NdPd2Si2 (I4/mmm) was studied in DFT-r2SCAN, where its reflectance at 450 nm equals 35 %, its reflectance at 550 nm equals 49 %, its reflectance at 633 nm equals 55 % and its reflectance at 650 nm equals 57 %.
Within r²SCAN+rVV10, AlMgCu2Te4 (I-42m) is found to have an ε2^inter(0.5 eV) of 14, an ε2^inter(0.75 eV) of 4.7, an ε2^inter(1 eV) of 2.9, an ε2^inter(1.25 eV) of 0.96, an ε2^inter(1.5 eV) of 0.39 and an ε2^inter(2 eV) of 0.77.
HfTb3S6 (Pnnm) was studied in r²SCAN+rVV10, where its E_f equals -2.29 eV atom⁻¹.
ordered Cs0.5Rb0.5HCl2 (I422) (1 GPa) was studied in HSE06+BSE, where its ground-state direct-exciton binding energy equals 0.959 eV, its lowest bright exciton energy equals 5.858 eV and its refractive index at λ = 589 nm from the Bethe–Salpeter equation equals 1.769.
Within r²SCAN with HSE06 band edges, Te on the Mg site (Te_Mg) in MgTe2O5 (Pbcn) is found to have a no-phonon line energy for hole trapping by the defect in charge state -2 of 1.78 eV, a relaxation energy E_rel (hole capture, initial charge -2) of 0.78 eV, an average phonon energy ⟨ħω⟩ for hole trapping at a defect of charge -2 of 47 meV, a classical activation barrier to radiationless hole capture at a centre of charge -2 of 0.32 eV, an emission peak energy for radiative hole capture in charge state -2 of 1.00 eV and a free-to-bound emission linewidth at 300 K (hole capture in charge state -2) of 0.53 eV.
Within DFT-r2SCAN, AuPdLaSi2 (I-4m2) is found to have an EFG asymmetry parameter η at the La site of 0.00 and an EFG asymmetry parameter η at the Pd site of 0.00.
ordered Cd0.5Hg0.25Zn0.25S (P3m1) was studied in r²SCAN+D3(BJ), where its mh* (harmonic average over directions) equals 0.341 m₀.
Within DFT-r2SCAN, WCaSr2O6 (Pmmn) is found to have an average Bader volume per Sr atom of 17.8 Å³, an average Bader volume per Ca atom of 10.6 Å³, an average Bader volume per W atom of 8.4 Å³ and an average Bader volume per O atom of 14.7 Å³.
Within r²SCAN+rVV10, CaSn2Sb (P4/mmm) is found to have a Vzz(Sb) of 27.3 ×10²¹ V/m², an EFG asymmetry parameter η at the Sb site of 0.00, a magnitude of the Sb quadrupole coupling constant of 359 MHz and a maximum antimony nuclear quadrupole resonance (NQR) frequency of 108 MHz.
Within r²SCAN+U+rVV10, Mn4HgBr8 (R-3m) is found to have a magnetic moment of 1.54 μ_B/atom.
Within DFT-HSE06, a neutral Mg vacancy defect (Vac_Mg) (site 4 of 4) in SnIn2Mg9 (P4/mmm) (calculated in a cell of 24 atoms) is found to have a density of states within about 0.4 eV of the Fermi energy of 0.359 states/eV per atom.
Within r²SCAN+rVV10, a P6422 TaSi2(10-10)/P42/mnm ZnF2(110) junction is found to have a shortest interfacial contact distance of 1.73 Å and a dipole potential step across the interface of -1.27 eV.
Within DFT-r2SCAN, Nb2ScYO8 (I-4) is found to have a ⟨ε∞⟩ of 4.799, a n_avg (long-wavelength limit, mean over directions) of 2.191 and a signed birefringence (nε − nω) of -0.090.
Within DFT-HSE06, scandium(III) nitride (ScN) (P-6m2) is found to have a volume of 11.6 Å³ per atom. Experiment gives ScN (Fm-3m) a volume of 10.94 Å³/atom (diffraction).
SnScCuSeS2 (Cmcm) was studied in DFT-r2SCAN, where its E_f equals -1.04 eV atom⁻¹.
Within DFT-HSE06, ZnVBaF6 (P312) is found to have a lowest zone-center optical phonon frequency (negative if imaginary) of 82.21 cm⁻¹.
Within r²SCAN+U, Fe4O7 (C2/c) is found to have a shear modulus μ of 70 GPa and a tensile modulus of 178 GPa.
Within r²SCAN+SOC, mobile holes (h⁺) in scandium(III) iodate (Sc(IO3)3) (R-3) (remark: The holes are so heavy that they may hop rather than move in bands, which the calculation assumes) is found to have a Seebeck coefficient at 600 K and a carrier concentration of 1e+18 cm⁻³ of 822 μV/K, a Seebeck coefficient at 600 K and a carrier concentration of 1e+19 cm⁻³ of 624 μV/K, a Seebeck coefficient at 600 K and a carrier concentration of 1e+20 cm⁻³ of 425 μV/K and a Seebeck coefficient at 600 K and a carrier concentration of 1e+21 cm⁻³ of 228 μV/K.
SnZn2Se4 (I-42m) was studied in r²SCAN+rVV10 (remark: without LO-TO splitting), where its maximum zone-center phonon frequency (no LO-TO splitting) equals 236 cm⁻¹.
samarium tritelluride (SmTe3) (Cmcm) was studied in r²SCAN+rVV10, where its N(EF) equals 0.20 per eV per atom.
Within HSE06+D3(BJ), SnTe2 (P63mc) is found to have a calculated band gap of 0.00 eV.
Within r²SCAN+rVV10, Bi10Te3 (R-3m) is found to have a stiffness matrix element C11 of 76.4 GPa, a stiffness matrix element C12 of 22.9 GPa, a stiffness matrix element C13 of 23.7 GPa, a stiffness matrix element C33 of 34.2 GPa, a stiffness matrix element C44 of 22.4 GPa and a stiffness matrix element C14 of 13.2 GPa.
NiAgAl2 (Fm-3m) was studied in DFT-HSE06, where its lowest zone-center optical phonon frequency (negative if imaginary) equals 111.0 cm⁻¹.
Negative charge carriers (e⁻) in Bi2O6S (C2/c) was studied in r²SCAN+SOC, where its Seebeck coefficient at 900 K and a carrier concentration of 1e+18 cm⁻³ equals -710 μV/K, its Seebeck coefficient at 900 K and a carrier concentration of 1e+19 cm⁻³ equals -512 μV/K, its Seebeck coefficient at 900 K and a carrier concentration of 1e+20 cm⁻³ equals -318 μV/K and its Seebeck coefficient at 900 K and a carrier concentration of 1e+21 cm⁻³ equals -152 μV/K.
Sr6Bi2AsP (P21/c) was studied in r²SCAN+rVV10, where its stiffness matrix element C46 equals -0.4 GPa.
Fe3PdAl4 (P2/m) was studied in r²SCAN+SOC, where its orbital magnetic moment of palladium with spins along the b axis equals 0.004 Bohr magnetons.
InY3S (Cmcm) was studied in r²SCAN+rVV10, where its plasma energy ħω_p equals 2.67 eV, its vF,rms equals 3.76 ×10⁵ m/s, its electrical resistivity times electron MFP equals 28.3 ×10⁻¹⁶ Ω m², its lowest Drude plasma frequency equals 0.91 eV, its maximum plasma frequency equals 4.13 eV and its product of bulk resistivity and mean free path (ρ0λ) along the optimal axis equals 12.8 ×10⁻¹⁶ Ω m².
Ti4Sb3 (I-43d) was studied in DFT-r2SCAN, where its bulk modulus B0 equals 109 GPa.
Within HSEsol, a Nb atom occupying a Ta lattice site (Nb_Ta) in TaTiGe (I4/mmm) (site fraction 1/10) is found to have a density of states within about 0.4 eV of the Fermi energy of 0.413 states/eV per atom.
Sn3PtV12 (Pmmm) was studied in DFT-r2SCAN, where its average Bader volume per V atom equals 12.5 Å³, its average Bader volume per Pt atom equals 23.4 Å³ and its average Bader volume per Sn atom equals 22.4 Å³.
the NiAcC2 (100) surface (Amm2) (spin-restricted) was studied in DFT-PBEsol, where its surface energy per unit area equals 1.41 J m⁻².
a Cmcm HfGe2(010)/Pm-3m SrTiO3(100) junction was studied in r²SCAN+rVV10 (remark: this method failed a lab check: work of separation), where its work of separation per unit area equals 2.35 J m⁻².